When CaTl2O2 [#166] is calculated with OFR2, the hole conductivity effective mass (directional harmonic mean) is 0.715 mₑ.
When Ba3Np2N6 [#139] is calculated with HSE06, the theoretical E_g^dir is 1.11 eV.
When BaSrCu3O5 [#38] (under biaxial strain of -3% in the (001) plane) is calculated with MACE-MPA-0 (machine-learned potential), the volume is 15 Å3/atom.
We ran r2SCAN on ZrCuZnSn [Pmmm] and found that its Drude plasma energy ħΩ_p is 4.76 eV, its RMS Fermi velocity is 6.73 ×10⁵ m/s, its interconnect figure of merit ρλ is 15.6 ×10⁻¹⁶ Ω m², its smallest principal plasma frequency is 4.55 eV, its largest intraband plasma frequency is 5.00 eV and its resistivity × MFP along the best axis is 13.8 ×10⁻¹⁶ Ω m².
When amorphous W59Fe41 is calculated with r2SCAN (remark: a learned potential made the glass), the mass density (ρ) is 15.223 g cm⁻³, the average coordination number is 12.703, the average bond distance is 2.751 Å and the formation energy per atom is 0.371 eV/atom.
When Ni5GeAs [P4/mmm] is calculated with PBEsol+DMFT, the largest screened d-shell local moment in the paramagnetic phase is 0.061 μ_B, the largest instantaneous d-shell magnetic moment is 0.996 μ_B and the quasiparticle mass enhancement factor m*/m_b is 1.365.
When Ba2AcUO6 [P21/c] is calculated with r2SCAN+U (remark: One compound that might be among its lowest competing phases, Ba17U11O42 (from the Materials Project, space group P-1, with 70 atoms in its primitive cell), went uncalculated, so the energy above the hull may be too low), the E_hull is 0.0 meV per atom.
When CaAu2GeSe4 [#23] is calculated with r2SCAN+rVV10 shifted to the HSE06 gap, the long-wavelength refractive index is 2.73, the ion-clamped dielectric constant is 7.44, the refractive index at 589 nm is 3.02, the zero-frequency electronic birefringence Δn(0) is 0.247, the double refraction for 589 nm light is 0.309 and the absorption threshold for vertical transitions at α = 1 μm⁻¹ is 2.49 eV.
When NbOI3 [C2] is calculated with r2SCAN+rVV10, the E_hull is 1 meV per atom, the cohesive energy (E_coh) is 4.00 eV/atom, the calculated density is 5.19 g cm⁻³ and the ΔE_f with SOC is -1.200 eV/atom.
When the (100) surface of La2Pd2O5 [P42/m] is calculated with r2SCAN+rVV10, the surface formation energy is 1.4 J m⁻².
We ran r2SCAN on RbNa2TaO4 [#121] and found that its electric field gradient V_zz at O is -0.61 ×10²¹ V/m², its asymmetry parameter of the electric field gradient at O is 0.18, its magnitude of the O quadrupole coupling constant is 0.379 MHz and its highest zero-field quadrupole resonance frequency of the O nuclei is 0.113 MHz.
We ran HSE06 on InMnGaF6 [P312] (+3% biaxial strain in the (0001) plane) and found that its lowest Γ-point phonon frequency excluding acoustic modes (imaginary reported as negative) is 44.76 cm^-1.